Compound, Space group, Functional, Volume [Å³/atom], experiment
trigonal NiIr2Ga3, P-3m1, r2SCAN meta-GGA, 13.4, -
In3GaP4, P-43m, DFT-LDA, 23.7, -
MnCoGa, P-3m1, r2SCAN meta-GGA, 12.7, -
GeO2, C2/m, r2SCAN meta-GGA, 9.8, GeO2 (P42/mnm): volume 9.21 Å³/atom (diffraction)
monoclinic C4H18Cl3GdN6O8, C2/c, r2SCAN+rVV10, 10.3, "volume 10.83 Å³/atom (293 K, diffraction)"
NiMoO4, Cmcm, r2SCAN+U, 12.7, -
orthorhombic Nb3W2Mo, Cmmm, r2SCAN meta-GGA, 16.8, -
ThCr2Si2-type BaPd2As2, I4/mmm, r2SCAN meta-GGA, 21.3, -
monoclinic InAlB2N4, Pm, DFT (PBEsol), 9.0, -
tetragonal CuAl2O4, P4_2/mcm, r2SCAN+U, 11.7, CuAl2O4 (Fd-3m): volume 9.40 Å³/atom (diffraction)
monoclinic BaTeSe4, C2/c, r2SCAN+rVV10, 31.0, -
tetragonal MgCdHg2Se4, P4mm, PET-OMat-S (machine-learned potential), 23.8, -
BaCo12B6, R-3m, r2SCAN meta-GGA, 10.2, -
C18H16ClN3O2, P-1, r2SCAN+rVV10, 9.8, -
VIr8, I4/mmm, r2SCAN meta-GGA, 14.0, -
trigonal SnCdZnO3, P-3m1, vdW-DF2, 14.4, -